First-principles data

We ran OFR2 on HfMnRuRh (F-43m, no. 216) and found that its energy of formation is -0.50 eV per atom.
We ran r²SCAN + SOC on conduction electrons in NaCl-type BaTe and found that its Seebeck coefficient at 600 K (doping 1e+18 per cm³) is -579 μV/K, its Seebeck coefficient at 600 K (doping 1e+19 per cm³) is -382 μV/K, its Seebeck coefficient at 600 K (doping 1e+20 per cm³) is -193 μV/K and its Seebeck coefficient at 600 K (doping 1e+21 per cm³) is -59 μV/K.
When electrons in LiBaZr2F11 (I4/m) is calculated with HSE06 + SOC (remark: The electrons are so heavy that they may hop rather than move in bands, which the calculation assumes), the highest power factor over relaxation time (300 K) is 2.2 ×10¹⁰ W/(m K² s), the highest power factor over relaxation time (600 K) is 1.9 ×10¹⁰ W/(m K² s) and the highest power factor over relaxation time (900 K) is 2.7 ×10¹⁰ W/(m K² s).
We ran DFT (r2SCAN) on Ni2TiSn (P6_3/mmc, no. 194) and found that its volume is 14.5 Å³ per atom. In experiments on Ni2TiSn (Fm-3m), the volume is 14.11 Å³/atom (diffraction).